Calculated properties

When alpha-Li3BN2 is calculated with r2SCAN, the bulk modulus is 75 GPa.
When B2 LaIn is calculated with PBEsol, the bulk modulus is 54 GPa.
We ran PET-OMAD-S (machine-learned potential) on GaAl2P2As (No. 119) and found that its bulk modulus is 76 GPa.
We ran PET-OMAD-S (machine-learned potential) on NbV3Fe4Sb4 (No. 215) and found that its bulk modulus is 160 GPa.
When InSc2N3 (No. 156) is calculated with PBEsol, the bulk modulus is 144 GPa.
We ran PBEsol on zinc-blende AlAs ([110] axis strained uniaxially by -1.5%) and found that its bulk modulus is 75 GPa. In experiments on unstrained AlAs (zincblende, F-43m), the bulk modulus is 74.4 GPa.
We ran PET-MAD-S 1.6 (machine-learned potential) on Y3Sc4N7 (No. 166) (R-3m configuration, 43% heteroatomic pairs) and found that its bulk modulus is 166 GPa.
When AlB2-type MgB2 (No. 191) is calculated with PET-OMAD-S (machine-learned potential), the bulk modulus is 153 GPa. Experiment gives it a bulk modulus of 155 GPa (hexagonal MgB2 (AlB2 type), powder, 300 K, synchrotron x-ray diffraction in diamond anvil cell).
We ran r2SCAN on LiScBr2 (No. 194) and found that its bulk modulus is 43 GPa.
When α-GeTe (R3m) (+2% biaxial strain in the (11-20) plane) is calculated with PBEsol, the bulk modulus is 36 GPa. Measurements on unstrained GeTe (R3m) find a bulk modulus of 36.7 GPa (resonant ultrasound spectroscopy at room temperature).
When NiAs-type PtSn (P63/mmc) is calculated with PET-OMAD-S (machine-learned potential), the bulk modulus is 134 GPa.
When WVN2 (P-6m2) is calculated with PBEsol, the bulk modulus is 376 GPa.
When AgAlS2 (P3m1) (-0.75% uniaxial strain along [0001]) is calculated with PBEsol, the bulk modulus is 90 GPa.
We ran r²SCAN+U on CoHfF6 (R-3) and found that its bulk modulus is 12 GPa.
When Ti2CO (P4/mmm) (no spin) is calculated with PBE, the bulk modulus is 242 GPa.
We ran r2SCAN on Ta8Ni8GeSi7 (No. 6) and found that its bulk modulus is 216 GPa.
We ran PET-OMAD-S (machine-learned potential) on Pd2ZrSi2 (I4/mmm) and found that its bulk modulus is 167 GPa.
We ran r2SCAN on YbAg5 (No. 191) and found that its bulk modulus is 80 GPa.
When hexagonal WC (No. 187) (ISPIN = 1) is calculated with r2SCAN, the bulk modulus is 405 GPa. Experimentally, WC (P-6m2) has a bulk modulus of 384 GPa (multi-anvil XRD equation of state).
When ZrOTe (No. 129) is calculated with r²SCAN+rVV10, the bulk modulus is 56 GPa.
We ran LDA on LiRhIn2 (Fm-3m) and found that its bulk modulus is 118 GPa.
When β-cristobalite SiO2 (No. 122) is calculated with PBEsol, the bulk modulus is 23 GPa. Measurements on SiO2 (rutile type, P42/mnm) find a bulk modulus of 306 GPa (single crystal, Brillouin scattering).
We ran PBEsol on C15 Au2Pb and found that its bulk modulus is 106 GPa.
When SrAg2Si2 (No. 139) is calculated with PBEsol, the bulk modulus is 84 GPa.